Calculated properties

half-Heusler DyNiSb / PBEsol / unit cell dimension a 6.272 Å / volumetric mass density 9.232 g/cm^3 / nearest-neighbor distance averaged over all atoms 2.716 Å [experimental value: a = 6.298 Å (powder)]
SrAl<sub>4</sub> in I4/mmm / PBEsol / unit cell dimension a 4.406 Å / lattice parameter c 11.21 Å / volumetric mass density 2.984 g/cm^3 / nearest-neighbor distance averaged over all atoms 2.779 Å [experimental value: a = 4.461, c = 11.209 Å, density 2.948 g/cm³ (X-ray density)]
Hf<sub>2</sub>Pt<sub>2</sub>GaBi in Fdd2 / r2SCAN / unit cell dimension a 8.938 Å / length of lattice vector b 8.947 Å / lattice parameter c 12.58 Å / volumetric mass density 13.55 g/cm^3 / nearest-neighbor distance averaged over all atoms 2.666 Å
Ca<sub>2</sub>Pt<sub>3</sub>NiSi<sub>4</sub> in P-4m2 / r2SCAN / unit cell dimension a 4.131 Å / lattice parameter c 9.894 Å
chalcopyrite CdSiAs<sub>2</sub> / optB86b-vdW / unit cell dimension a 5.925 Å / lattice parameter c 10.989 Å [experimental value: a = 5.884, c = 10.882 Å (chalcopyrite, 298 K)]
monoclinic LiBaPO<sub>4</sub> / PBEsol / unit cell dimension a 5.103 Å / length of lattice vector b 8.825 Å / lattice parameter c 8.644 Å
galena (PbS) in Fm-3m / BLYP / unit cell dimension a 6.137 Å [experimental value: a = 5.936 Å (cubic, 299 K)]
Ni<sub>3</sub>Pd<sub>3</sub>Sn<sub>2</sub> in P2<sub>1</sub>/m / r2SCAN / unit cell dimension a 4.686 Å / length of lattice vector b 5.592 Å / lattice parameter c 8.839 Å / volumetric mass density 10.51 g/cm^3 / nearest-neighbor distance averaged over all atoms 2.611 Å / conventional unit-cell parameter β 91.81 °
AuI in P42/ncm / MS2 / unit cell dimension a 4.216 Å / lattice parameter c 14.776 Å [experimental value: a = 4.36 Å (AuI type, tetragonal)]
SnGe in Pmna, +2% uniaxial strain along [010] / r2SCAN / unit cell dimension a 4.302 Å / length of lattice vector b 8.893 Å / lattice parameter c 6.062 Å / volumetric mass density 5.480 g/cm^3 / nearest-neighbor distance averaged over all atoms 2.585 Å / distance from tin to the closest atom in its first coordination shell 2.673 Å
URuGa<sub>5</sub> in P4/mmm, +1.6% uniaxial strain along [001] / PBEsol / unit cell dimension a 4.264 Å / lattice parameter c 6.779 Å / volumetric mass density 9.267 g/cm^3 / nearest-neighbor distance averaged over all atoms 2.645 Å / distance from uranium to the closest atom in its first coordination shell 2.951 Å / longest U–X distance (X = first-shell neighbor) 3.390 Å [experimental value: unstrained URuGa5 (HoGa5Co type, P4/mmm): c = 6.8 Å]
YRuIr in Imma, +3% biaxial strain in the (001) plane / r2SCAN / unit cell dimension a 5.316 Å / length of lattice vector b 5.565 Å / lattice parameter c 7.358 Å / volumetric mass density 11.66 g/cm^3 / nearest-neighbor distance averaged over all atoms 2.786 Å / distance from iridium to the closest atom in its first coordination shell 2.662 Å
Ga<sub>2</sub>Al<sub>2</sub>P<sub>3</sub>Sb in Pm, Zn<sub>Ga</sub> (next to 3 P and 1 Sb), 1 in 8 / r2SCAN / unit cell dimension a 5.691 Å / length of lattice vector b 3.914 Å / lattice parameter c 7.976 Å / average distance from the dopant site to its 4 nearest neighbors 2.424 Å / volumetric strain based on volume per atom -0.387 %
chalcopyrite CuAlTe<sub>2</sub>, Fe<sub>Cu</sub>, 1 in 8 / r2SCAN / unit cell dimension a 6.053 Å / lattice parameter c 12.02 Å / average distance from the dopant site to its 4 nearest neighbors 2.612 Å / volumetric strain based on volume per atom 0.418 %
Sc<sub>8</sub>BiSb<sub>5</sub> in I-4, Pb<sub>Sb</sub> (site 1 of 2), 1 in 10 / r2SCAN / unit cell dimension a 8.767 Å / lattice parameter c 8.698 Å / average distance from the dopant site to its 8 nearest neighbors 3.044 Å / volumetric strain based on volume per atom 0.468 %
orthorhombic SiS2 in Ibam, Rh substituting for Si, 25% Rh / rVV10 / unit cell dimension a 5.298 Å / length of lattice vector b 9.497 Å / lattice parameter c 5.964 Å / average distance from the dopant site to its 4 nearest neighbors 2.270 Å / volumetric strain based on volume per atom 1.673 %